DFT results

Mn2CoSn [F-43m], [111] axis strained uniaxially by -1.2%
functional: optB88-vdW
N(E) within ~0.2 eV of EF: 1.409 states/eV per atom
mean Fermi velocity ⟨vF⟩: 1.980 10⁵ m/s
electron spin polarization in an energy window around EF: -57.78 %
highest spin moment of any atom: 3.115 μ_B

EuVO4 [I4_1/amd]
functional: r2SCAN
remark: without LO-TO splitting
highest phonon wavenumber at q = 0 (without LO–TO splitting): 894 cm^-1
lab value: highest zone-centre phonon 878 cm⁻¹ (at 77 K, by Raman scattering, on a single crystal)

Ge3Si [P-4m2]
functional: r2SCAN
calculated energy band gap: 0.6 eV

PbCu2O2 [C2/c], temperature: 600, bands: hse06, carriers: electrons, doping: 19
functional: AMSET without the carriers' screening of phonons (r2SCAN's bands fitted to HSE06's, with spin-orbit coupling)
Seebeck coefficient calculated with AMSET at 600 K and an electron concentration of 10¹⁹ cm⁻³: -286 uV/K
AMSET-calculated power factor (PF) at 600 K, maximised over electron concentration: 3.8 μW/(cm K²)
peak n-type thermoelectric power factor S²σ at 600 K along the most favorable axis, from AMSET: 5.3 μW/(cm K²)
AMSET n-type PF_best/PF_worst at 600 K and the optimal doping for the best axis: 2.2
ZT at optimal n-type doping (T = 600 K, assumed κL): 0.19

CuFe2InSe4 [I-42m], temperature: 300 K
functional: r2SCAN
wavenumber below which vibrational modes carry 50% of the heat current: 33 cm^-1
wavenumber below which vibrational modes carry 90% of the heat current: 78 cm^-1

Ag2GaS3 [Imm2]
functional: r2SCAN
Fermi-level density of states: 0.48 per eV per atom

Bi6MgNb3O18 [P1], (100) facet, O termination above Bi, O and NbO2, from the bulk band edges
functional: r2SCAN
surface ionisation energy: 6.5 eV

IrPt2PdSi4 [Pm], (010)-plane biaxial strain: +1%
functional: WC
N(E) within ~0.2 eV of EF: 0.233 states/eV per atom